Reported measurements

GdPdTl (Fe2P type, P-62m, Z = 3) by measurement -> cell volume V 198.9 Å³
CaAg (Cmcm, Z = 4, diffraction) by measurement -> cell volume V 217.8 Å³